{"formula": "YBiI6", "sg": "C2", "xc": "r²SCAN+rVV10", "bulk elastic modulus [GPa]": 12}
{"formula": "Zr10GaSb6", "sg": "P-31m", "xc": "DFT-r2SCAN", "bulk elastic modulus [GPa]": 119}
{"formula": "NbO2", "sg": "P21/c", "xc": "DFT-r2SCAN", "bulk elastic modulus [GPa]": 230, "observed": "NbO2 (phase not stated): bulk modulus = 236 GPa (298 K, adiabatic)"}
{"formula": "DyFe4Al8", "sg": "I4/mmm", "xc": "DFT-r2SCAN", "bulk elastic modulus [GPa]": 119}
{"formula": "Ti13S24", "sg": "P-1", "xc": "DFT-r2SCAN", "bulk elastic modulus [GPa]": 46}
{"formula": "MoV2N", "sg": "P4/nmm", "xc": "DFT-HSE06", "bulk elastic modulus [GPa]": 284}
{"formula": "YRhAl4", "sg": "Cmcm", "xc": "DFT-r2SCAN", "bulk elastic modulus [GPa]": 100}
{"formula": "Li3GeTeSe2", "sg": "P21/c", "xc": "r²SCAN+rVV10", "bulk elastic modulus [GPa]": 24}
{"formula": "Hf5Si3", "sg": "P63/mcm", "xc": "DFT-PBEsol", "bulk elastic modulus [GPa]": 149}
{"formula": "Ba2NiTaO6", "sg": "Fm-3m", "xc": "r²SCAN+U", "bulk elastic modulus [GPa]": 137}
{"formula": "Li2BaCrO4", "sg": "I-42m", "xc": "DFT-PBEsol", "bulk elastic modulus [GPa]": 83}
{"formula": "ErPtAs", "sg": "P63/mmc", "xc": "DFT-r2SCAN", "bulk elastic modulus [GPa]": 127}
{"formula": "Ti6MnGa2", "sg": "P-62m", "xc": "DFT-r2SCAN", "bulk elastic modulus [GPa]": 98}
{"formula": "Ti2Pd3Zn", "sg": "P4mm", "xc": "DFT-r2SCAN", "bulk elastic modulus [GPa]": 166}
{"formula": "Nb4SiC3", "sg": "P63/mmc", "xc": "DFT-r2SCAN", "bulk elastic modulus [GPa]": 253}
{"formula": "Fr3KPt2BiSb3", "sg": "Pmn21", "xc": "r²SCAN+rVV10", "bulk elastic modulus [GPa]": 18}
{"formula": "RbMg4PAs2", "sg": "P4/mmm", "xc": "MACE-MPA-0 (machine-learned potential)", "bulk elastic modulus [GPa]": 24}
{"formula": "Cu2Ga4O7", "sg": "C2/m", "xc": "r²SCAN+U+rVV10", "bulk elastic modulus [GPa]": 179}
{"formula": "A-site-ordered perovskite CaCu3Ru4O12", "xc": "DFT-r2SCAN", "bulk elastic modulus [GPa]": 238}
{"formula": "Ag2CrO4", "sg": "Pnma", "xc": "DFT-r2SCAN", "bulk elastic modulus [GPa]": 66, "observed": "bulk modulus = 52 GPa (powder, 295 K, X-ray diffraction in a diamond-anvil cell to 3.5 GPa)"}
{"formula": "Mo3GaC2", "sg": "P63/mmc", "xc": "SevenNet-0 (machine-learned potential)", "bulk elastic modulus [GPa]": 240}